DFT results

We ran DFT (PBEsol) on Ta4SnC2As in No. 187 and found that its atomic volume is 14.7 Å³ per atom.

When C13H11N3O5 in No. 4 is calculated with r2SCAN+rVV10, the atomic volume is 9.4 Å³ per atom.

When Ag7Si in No. 225 is calculated with r2SCAN meta-GGA, the atomic volume is 16.9 Å³ per atom.

We ran r2SCAN+rVV10 on AcHI2 in No. 160 and found that its atomic volume is 32.6 Å³ per atom.

When Y3Co in No. 62 (spin polarization neglected) is calculated with r2SCAN meta-GGA, the atomic volume is 26.0 Å³ per atom.

When NaLiCe2Br8 in P2/m is calculated with r2SCAN+U, the atomic volume is 33.7 Å³ per atom.

When In3SbSe2 in I4/mmm (+0.8% uniaxial strain along [110]) is calculated with HSE06 hybrid DFT, the atomic volume is 26.2 Å³ per atom.

When AuAl5Si4 in No. 63 is calculated with r2SCAN meta-GGA, the atomic volume is 18.6 Å³ per atom.

When Ba8RhPdAu2 in No. 10 is calculated with r2SCAN meta-GGA, the atomic volume is 45.9 Å³ per atom.

When Nb3Ag in No. 223 is calculated with r2SCAN+rVV10, the atomic volume is 17.7 Å³ per atom.

We ran HSE06 hybrid DFT on Ag4Au5Zn in P2/m (+1% uniaxial strain along [100]) and found that its atomic volume is 17.3 Å³ per atom.

When Ga3BN3Sb in No. 8 (under 9 GPa pressure) is calculated with DFT (PBEsol), the atomic volume is 12.6 Å³ per atom.

We ran DFT (PBEsol) on Be4Se3O in No. 215 (under uniaxial strain of +1% in the [110] direction) and found that its atomic volume is 14.0 Å³ per atom.

We ran MACE-MPA-0 (machine-learned potential) on Cu2ZnHfSe4 in No. 121 and found that its atomic volume is 23.7 Å³ per atom.

We ran r2SCAN+rVV10 on ScInSe3 in Cmc21 and found that its atomic volume is 25.5 Å³ per atom.

When TaO(AsO4) in Pnma is calculated with HSE06 hybrid DFT, the atomic volume is 15.8 Å³ per atom.

We ran PET-OMat-S (machine-learned potential) on ScGaAl2N4 in No. 65 ((100) plane strained biaxially by +2%) and found that its atomic volume is 9.9 Å³ per atom.

We ran r2SCAN meta-GGA on Ti6IrBi2 in P-62m and found that its atomic volume is 19.0 Å³ per atom.

We ran r2SCAN meta-GGA on YZn3P3 in No. 194 and found that its atomic volume is 19.3 Å³ per atom.

When CaCuO2 in No. 65 ((010) plane strained biaxially by +3%) is calculated with r2SCAN meta-GGA, the atomic volume is 12.3 Å³ per atom.

When alpha-NaFeO2-type SrHfN2 in No. 166 is calculated with rev-vdW-DF2, the atomic volume is 14.2 Å³ per atom.

When Ag4CdO5 in I4/m is calculated with r2SCAN meta-GGA, the atomic volume is 12.4 Å³ per atom.

When Ta5Pt in No. 65 is calculated with EAM (force field), the atomic volume is 17.9 Å³ per atom.

When Ba3Lu4O9 in No. 146 (under uniaxial strain of +1.5% in the [1-100] direction) is calculated with PET-OMat-S (machine-learned potential), the atomic volume is 16.5 Å³ per atom. Experimentally, unstrained Ba3Lu4O9 (R3) has a volume of 16.24 Å³/atom (diffraction).